{"compound": "L10 AuCu", "space_group": "P4/mmm", "method": "r2SCAN", "energy of formation [eV/atom]": -0.06, "measured": "formation enthalpy = -18 kJ/mol (at 320 K, by liquid tin solution calorimetry)"}
{"compound": "Na2HgMoF4", "space_group": "I4/mmm", "method": "HSE06", "energy of formation [eV/atom]": -2.10}
{"compound": "BaSi", "space_group": "Cmcm", "method": "r2SCAN", "energy of formation [eV/atom]": -0.53, "measured": "formation enthalpy = -100 kJ/mol (by Knudsen effusion)"}
{"compound": "Ti3PdN", "space_group": "I4/mcm", "method": "r2SCAN+rVV10", "energy of formation [eV/atom]": -1.15}
{"compound": "B4PS3", "space_group": "P2/m", "method": "HSE06", "energy of formation [eV/atom]": -0.42}
{"compound": "Cs2RbCu3P2", "space_group": "R-3m", "method": "r2SCAN", "energy of formation [eV/atom]": -0.36}
{"compound": "BaBe2(BO3)2", "space_group": "P-1", "method": "r2SCAN", "energy of formation [eV/atom]": -2.90}
{"compound": "SrCu2Si", "space_group": "P63/mmc", "method": "r2SCAN", "energy of formation [eV/atom]": -0.32}
{"compound": "CsFeSi2O6", "space_group": "P1", "method": "r2SCAN+U", "energy of formation [eV/atom]": -2.60}
{"compound": "sodium hexafluoroniobate (NaNbF6)", "space_group": "Fm-3m", "method": "HSE06", "energy of formation [eV/atom]": -3.28}
{"compound": "Cs2KP", "space_group": "F-43m", "method": "r2SCAN+rVV10", "energy of formation [eV/atom]": -0.33}
{"compound": "Ag2CuIn", "space_group": "I-4m2", "method": "r2SCAN", "energy of formation [eV/atom]": 0.03}
{"compound": "monoclinic sodium carbonate", "method": "r2SCAN", "energy of formation [eV/atom]": -1.88, "measured": "formation enthalpy = -1131 kJ/mol (298 K)"}
{"compound": "KBi2O2Cl3", "space_group": "Cmcm", "method": "r2SCAN", "energy of formation [eV/atom]": -1.58}
{"compound": "Rb2TlHgF6", "space_group": "Fm-3m", "method": "r2SCAN", "energy of formation [eV/atom]": -2.24}
{"compound": "Er2ZrS5", "space_group": "Pnma", "method": "r2SCAN", "energy of formation [eV/atom]": -2.17}
{"compound": "ThPd2", "space_group": "Cmcm", "method": "r2SCAN", "energy of formation [eV/atom]": -0.88}
{"compound": "KBa2Br5", "space_group": "P21/c", "method": "r2SCAN", "energy of formation [eV/atom]": -2.40}
{"compound": "Li2GeF6", "space_group": "P42/mnm", "method": "HSE06", "energy of formation [eV/atom]": -2.86}
{"compound": "La2Bi", "space_group": "I4/mmm", "method": "vdW-DF", "remark": "doubtful: it includes the strain energy of another functional's geometry", "energy of formation [eV/atom]": -0.70}
{"compound": "Sn6O", "space_group": "P-31m", "method": "LDA", "remark": "doubtful: it includes the strain energy of another functional's geometry", "energy of formation [eV/atom]": -0.19}
{"compound": "UNCl3", "space_group": "Cmcm", "method": "r2SCAN+rVV10", "energy of formation [eV/atom]": -1.67}
{"compound": "V2CuSi2", "space_group": "Immm", "method": "r2SCAN", "energy of formation [eV/atom]": -0.34}
{"compound": "Li4AgH3", "space_group": "P3m1", "method": "vdW-DF3-opt2", "energy of formation [eV/atom]": -0.38}
{"compound": "Tl4UO5", "space_group": "I4/m", "method": "r2SCAN", "energy of formation [eV/atom]": -1.82}
{"compound": "Na2Ag2IrO4", "space_group": "P42/m", "method": "r2SCAN", "energy of formation [eV/atom]": -0.85}
{"compound": "zinc titanium nitride (ZnTiN2)", "space_group": "P63mc", "method": "HSE06", "energy of formation [eV/atom]": -0.91}
{"compound": "Hg2GeTe4", "space_group": "I-42m", "method": "r2SCAN+rVV10", "energy of formation [eV/atom]": -0.04}
{"compound": "CoHf2Te2", "space_group": "P63/mmc", "method": "r2SCAN+rVV10", "energy of formation [eV/atom]": -0.32}
{"compound": "Rb6(O2)Br4", "space_group": "C2/c", "method": "r2SCAN+rVV10", "energy of formation [eV/atom]": -1.70}
{"compound": "Cs3Au3Se4", "space_group": "C2/m", "method": "r2SCAN+rVV10", "energy of formation [eV/atom]": -0.71}
{"compound": "KNbSiO5", "space_group": "Imm2", "method": "r2SCAN", "energy of formation [eV/atom]": -2.85}